Computed values

formula  space group  case  measured  method  result
bismuth oxyselenide (Bi2O2Se)  No. 139  under 2.5 GPa  Bi2O2Se (I4/mmm): standard entropy 180 J/(mol K) (at 298 K, from decomposition pressures)  r2SCAN  absolute entropy at 298.15 K 166.95 J/(mol K)
C18H14CuN8  No. 2  -  -  r²SCAN+rVV10  vib. entropy (50 K) 74 J/(mol K); vib. entropy (100 K) 184 J/(mol K); vib. entropy (200 K) 365 J/(mol K); vib. entropy (298 K) 517 J/(mol K); vib. entropy (600 K) 894 J/(mol K); vib. entropy (1000 K) 1275 J/(mol K)
Hf6CrSi2  No. 189  -  -  r2SCAN  energy above hull (E_hull) 145 meV/atom; atomization energy per atom 6.05 eV per atom; N(EF) 0.69 per eV per atom; bare electronic specific heat coefficient γ 14.58 mJ/(mol K²); density 11.41 g cm⁻³; E_form (SOC) -0.384 eV per atom
Hf4GaC2S  No. 187  -  -  r2SCAN  energy above hull (E_hull) 10 meV/atom; atomization energy per atom 6.98 eV per atom; N(EF) 0.19 per eV per atom; bare electronic specific heat coefficient γ 3.52 mJ/(mol K²); density 11.21 g cm⁻³; E_form (SOC) -1.167 eV per atom
fcc strontium (Sr)  -  -  linear thermal expansion coefficient 22.5 10⁻⁶/K (298 K, CRC Handbook value), Grüneisen parameter 0.9, heat capacity 26.3 J/(mol K) (298 K), standard entropy 12.5 cal/(mol K) (fcc)  PET-OMAD-S (machine-learned potential)  directionally averaged linear coefficient of thermal expansion (CTE) at 300 K 23.61 ppm/°C; thermodynamic Grüneisen parameter γth at 300 K 1.046; heat capacity at 300 K under constant pressure 25.24 J/(mol K); absolute entropy at 298.15 K 53.66 J/(mol K)
Gd2CoAl4Si2  No. 139  -  -  PBEsol+DMFT  electronic specific heat coefficient 5.706 mJ/(mol K²)
LaCoSi3  I4mm  -  -  r2SCAN  vib. entropy (50 K) 7.5 J/(mol K); vib. entropy (100 K) 33.5 J/(mol K); vib. entropy (200 K) 88.5 J/(mol K); vib. entropy (298 K) 131.0 J/(mol K); vib. entropy (600 K) 213.0 J/(mol K); vib. entropy (1000 K) 275.5 J/(mol K)
Ba3Zn3Al  C2/m  -  -  r2SCAN  energy above hull (E_hull) 42 meV/atom; atomization energy per atom 2.21 eV per atom; N(EF) 0.74 per eV per atom; bare electronic specific heat coefficient γ 12.25 mJ/(mol K²); density 4.68 g cm⁻³